First-principles data

TlPdPS4 (space group I4/mcm) by r2SCAN+rVV10 → S 3p orbital occupancy per atom 4.5, sulfur 3p band centre (filled states only, valence band top at zero) -3.28 eV
Co3Ni2 intermetallic (space group P4/mmm) by r2SCAN → second-order elastic constant C11 441 GPa, second-order elastic constant C12 58.4 GPa, second-order elastic constant C13 161 GPa, second-order elastic constant C33 331 GPa, second-order elastic constant C44 142 GPa, second-order elastic constant C66 29.3 GPa
SrGa2I8 (strontium gallium iodide) (space group C2/m) by r2SCAN+rVV10 → E_above_hull 24 meV atom⁻¹, cohesive energy 2.69 eV/atom, theoretical density 4.15 g/cm³, formation energy with SOC -0.896 eV/atom
cubic calcium fluoride, -0.5% [111] uniaxial strain by HSE06 → average volume per atom 13.6 Å³/atom; vs lab value: unstrained CaF2 (Fm-3m): volume 13.58 Å³/atom (diffraction)